Calculated properties

WYBa2O6 in P42/m
functional: r2SCAN+U
vibrational entropy at 50 K: 26 J/(mol K)
vibrational entropy at 100 K: 83 J/(mol K)
vibrational entropy at 200 K: 185 J/(mol K)
vibrational entropy at 298 K: 262 J/(mol K)
vibrational entropy at 600 K: 419 J/(mol K)
vibrational entropy at 1000 K: 542 J/(mol K)

ordered Ga0.5Al0.5Sb in R3m
functional: r2SCAN+rVV10
vibrational entropy at 50 K: 10.2 J/(mol K)
vibrational entropy at 100 K: 26.4 J/(mol K)
vibrational entropy at 200 K: 52.2 J/(mol K)
vibrational entropy at 298 K: 70.2 J/(mol K)
vibrational entropy at 600 K: 103.6 J/(mol K)
vibrational entropy at 1000 K: 128.8 J/(mol K)

ZnRh3Ca2 in R-3m, uniaxial strain ε = -1% along [0001]
functional: PBEsol+DMFT
linear specific heat coefficient γ: 8.628 mJ/(mol K²)

Eu2Ta2O7 in Cmcm
functional: r2SCAN
energy above hull (E_hull): 0.0 meV/atom
cohesive energy: 6.95 eV/atom
total density of states (TDOS) at EF: 0.44 per eV per atom
unrenormalised electronic heat capacity coefficient: 11.4 mJ/(mol K²)
crystal density: 8.50 g/cm³
formation energy with SOC: -3.302 eV/atom

ScAsTe in P4/nmm
functional: r2SCAN+rVV10, harmonic
ω_upper/ω_lower of the lowest phonon gap (r2SCAN, 1 if none): 1.14
zero-point energy EZP from r2SCAN phonons: 27.1 meV/atom
S_vib(298 K, r2SCAN): 108.0 J/(mol K)

CrMg15 in P-6m2
functional: r2SCAN
energy above hull (E_hull): 34 meV/atom
cohesive energy: 1.79 eV/atom
total density of states (TDOS) at EF: 0.34 per eV per atom
unrenormalised electronic heat capacity coefficient: 13.0 mJ/(mol K²)
crystal density: 1.96 g/cm³

Cr2InSe4 in Fd-3m
functional: r2SCAN
energy above hull (E_hull): 12 meV/atom
cohesive energy: 3.56 eV/atom
total density of states (TDOS) at EF: 0.31 per eV per atom
unrenormalised electronic heat capacity coefficient: 5.18 mJ/(mol K²)
crystal density: 5.45 g/cm³

CsU2O6 in P-1
functional: r2SCAN+U
energy above hull (E_hull): 0.0 meV/atom
total density of states (TDOS) at EF: 0.16 per eV per atom
unrenormalised electronic heat capacity coefficient: 3.33 mJ/(mol K²)
crystal density: 7.02 g/cm³
expt.: CsU2O6 (α, rhombohedral): density 7.107 g/cm³ (single crystal, calculated from X-ray cell, X-ray diffraction)

RuPN in Pmn21, Pm-ordered
functional: PBEsol+DMFT
linear specific heat coefficient γ: 0.603 mJ/(mol K²)

amorphous HfO2-ZrO2 (46 mol% ZrO2, balance HfO2)
functional: r2SCAN+rVV10
remark: a learned potential made the glass
vibrational entropy (300 K): 2.35 k_B per atom
zero-point vibrational energy: 67.9 meV/atom

MnCuSbS4 in Imma
functional: r2SCAN
CV at 50 K: 43.4 J/(mol K)
CV at 100 K: 100.8 J/(mol K)
CV at 200 K: 148.4 J/(mol K)
CV at 298 K: 161.7 J/(mol K)
CV at 600 K: 171.5 J/(mol K)
CV at 1000 K: 173.6 J/(mol K)

beta-Zr2N2S
functional: r2SCAN
vibrational entropy at 50 K: 3.5 J/(mol K)
vibrational entropy at 100 K: 19.5 J/(mol K)
vibrational entropy at 200 K: 59.5 J/(mol K)
vibrational entropy at 298 K: 94.5 J/(mol K)
vibrational entropy at 600 K: 170.0 J/(mol K)
vibrational entropy at 1000 K: 230.5 J/(mol K)

SnCu2RbF8 in P-1
functional: r2SCAN
energy above hull (E_hull): 93 meV/atom
cohesive energy: 3.85 eV/atom
total density of states (TDOS) at EF: 0.27 per eV per atom
unrenormalised electronic heat capacity coefficient: 7.8 mJ/(mol K²)
crystal density: 4.28 g/cm³
formation energy with SOC: -2.280 eV/atom

SrAl2SnSi in P3m1
functional: r2SCAN
energy above hull (E_hull): 54 meV/atom
cohesive energy: 3.69 eV/atom
total density of states (TDOS) at EF: 0.16 per eV per atom
unrenormalised electronic heat capacity coefficient: 1.85 mJ/(mol K²)
crystal density: 3.79 g/cm³
formation energy with SOC: -0.307 eV/atom

TiO in P-62m
functional: r2SCAN, quasi-harmonic to first order, at constant pressure, with the electrons' part, if any
constant-pressure heat capacity Cp at 300 K computed with the r2SCAN functional: 37.4 J/(mol K)
expt.: TiO (α): heat capacity 39.94 J/(mol K) (298.15 K)

IrY4Se2S in Imma
functional: r2SCAN
energy above hull (E_hull): 26 meV/atom
cohesive energy: 5.76 eV/atom
total density of states (TDOS) at EF: 0.62 per eV per atom
unrenormalised electronic heat capacity coefficient: 11.60 mJ/(mol K²)
crystal density: 6.44 g/cm³
formation energy with SOC: -1.810 eV/atom

Au6IrBa12 in R-3
functional: r2SCAN
energy above hull (E_hull): 4 meV/atom
cohesive energy: 3.31 eV/atom
total density of states (TDOS) at EF: 0.61 per eV per atom
unrenormalised electronic heat capacity coefficient: 27.2 mJ/(mol K²)
crystal density: 6.14 g/cm³
formation energy with SOC: -0.555 eV/atom

purple plague (AuAl2) in Fm-3m
functional: r2SCAN
V(300 K): 18.29 A^3/atom
density ρ at T = 300 K: 7.59 g/cm³
static-lattice bulk modulus: 118 GPa
modulus of hydrostatic compression at a temperature of 0 K: 116 GPa
modulus of hydrostatic compression at a temperature of 300 K: 113 GPa
Cp at 300 K: 70.2 J/(mol K)
expt.: volume 18.00 Å³/atom (diffraction), density 7.5 g/cm³ (C1)

Sn4RuMg in I4/mcm
functional: r2SCAN
CV at 50 K: 55.2 J/(mol K)
CV at 100 K: 106.8 J/(mol K)
CV at 200 K: 136.2 J/(mol K)
CV at 298 K: 143.4 J/(mol K)
CV at 600 K: 148.2 J/(mol K)
CV at 1000 K: 148.8 J/(mol K)

AgCuZnSnTe4 in I-4
functional: r2SCAN+rVV10
energy above hull (E_hull): 26 meV/atom
cohesive energy: 3.04 eV/atom
total density of states (TDOS) at EF: 0.02 per eV per atom
unrenormalised electronic heat capacity coefficient: 0.48 mJ/(mol K²)
crystal density: 6.03 g/cm³
formation energy with SOC: -0.226 eV/atom

amorphous SnO2-In2O3-SiO2-Ga2O3 (molar ratio 65.5:11.7:17.5:5.3)
functional: r2SCAN+rVV10
remark: a learned potential made the glass
vibrational entropy (300 K): 2.30 k_B per atom
zero-point vibrational energy: 73.1 meV/atom

Ni6NbSb in Pmm2
functional: r2SCAN
energy above hull (E_hull): 58 meV/atom
cohesive energy: 4.76 eV/atom
total density of states (TDOS) at EF: 0.68 per eV per atom
unrenormalised electronic heat capacity coefficient: 12.80 mJ/(mol K²)
crystal density: 9.60 g/cm³
formation energy with SOC: -0.145 eV/atom

Zr5O2N in C2/c
functional: r2SCAN, harmonic
ω_upper/ω_lower of the lowest phonon gap (r2SCAN, 1 if none): 1.24
zero-point energy EZP from r2SCAN phonons: 49.6 meV/atom
S_vib(298 K, r2SCAN): 186.4 J/(mol K)

AuPt2CaB in P4mm
functional: first-order quasi-harmonic phonons in HSE06 (with r2SCAN's k-mesh correction)
HSE06 direction-averaged linear CTE at 300 K: 9.8 10⁻⁶/K
mean αL (HSE06, 300–1000 K): 10.5 10⁻⁶/K
mode-averaged Gruneisen parameter ⟨γ⟩ from HSE06 at T = 300 K: 1.89
(∂P/∂T)_V at 300 K (HSE06): 4.35 MPa/K
HSE06-calculated bulk modulus in the Reuss approximation at T = 300 K: 143.7 GPa
specific heat at constant pressure at 300 K calculated with HSE06: 115.0 J/(mol K)